Laboratory data

composition & method & cell volume V [Å³] \\
\hline
Ba3Nb6Si4O26 (P-62m, Z = 1, diffraction) & experiment & 547.6 \\
Ca2IrO4 (P-62m, Z = 3, diffraction) & experiment & 245.7 \\
HgPr (CsCl type, Pm-3m, Z = 1, 298 K) & experiment & 54.83 \\
Co3O4 (spinel, Fd-3m, 56 atoms per cell) & experiment & 536.6 \\
CeAl2Pd2 (P4/nmm, 10 atoms per cell, 293 K, diffraction) & experiment & 190.9 \\
Pr12C6I17 (C2/c, 140 atoms per cell, diffraction) & experiment & 4698 \\
SrS (rock-salt, Fm-3m, 8 atoms per cell) & experiment & 216 \\
Y2Cu2O5 (Pna21, 36 atoms per cell, diffraction) & experiment & 470.6 \\
C9H12N2O (P21, Z = 2, 173 K, diffraction) & experiment & 427.1 \\
Rb3Cu8S6 (C2/m, Z = 2, diffraction) & experiment & 667 \\
YbFeO3 (Pnma, Z = 4, diffraction) & experiment & 220.1 \\
AlH9C3O9 (R-3, hexagonal axes, Z = 6, 150 K, diffraction) & experiment & 1341 \\
FeS2 (pyrite, Pa-3, 12 atoms per cell) & experiment & 158.2 \\
HgMg (B2 (CsCl type), Pm-3m, 2 atoms per cell) & experiment & 40.78 \\
Mg3Cd (D0_19, P63/mmc, 8 atoms per cell, phase below 160 °C) & experiment & 172.1 \\
V3Ge (Pm-3n, 8 atoms per cell, diffraction) & experiment & 109.2 \\
PtO (tetragonal, PtS type, P42/mmc, 4 atoms per cell) & experiment & 49.62 \\
Ag2HC5O4 (P21/c, Z = 4, 296 K, diffraction) & experiment & 574.1 \\
PtBi2 (trigonal layered, noncentrosymmetric P31m, P31m, 9 atoms per cell, single crystal, single-crystal X-ray diffraction) & experiment & 230.7 \\
CaNi2P2 (I4/mmm, 10 atoms per cell) & experiment & 143.6 \\
BaBiIO2 (Cmcm, 20 atoms per cell, diffraction) & experiment & 493.8 \\
InSb (F-43m, Z = 4, 300 K) & experiment & 271.8 \\
Pb2Sb2O7 (cubic E8_1, Fd-3m, 88 atoms per cell) & experiment & 1125 \\
Ca4OCl6 (P63mc, 22 atoms per cell) & experiment & 488.7 \\
GaMo4Se8 (F-43m, Z = 4, 100 K, diffraction) & experiment & 1049 \\
LaTiNbBi2O9 (Pbam, Z = 4, diffraction) & experiment & 739.4 \\
CaAl12O19 (P63/mmc, Z = 2) & experiment & 583.4 \\
NaNbGeO5 (P21/c, 32 atoms per cell, diffraction) & experiment & 411.7 \\
ZnP2H2O6 (R-3, hexagonal axes, Z = 18, diffraction) & experiment & 3003 \\
TiIr3 (Pm-3m, Z = 1, diffraction) & experiment & 56.84 \\
CuH10C6N3 (R-3, hexagonal axes, Z = 18, 123 K, diffraction) & experiment & 4766 \\
Ce5Sn3Cu (Hf5Sn3Cu type, P63/mcm, Z = 2, X-ray diffraction) & experiment & 520.7 \\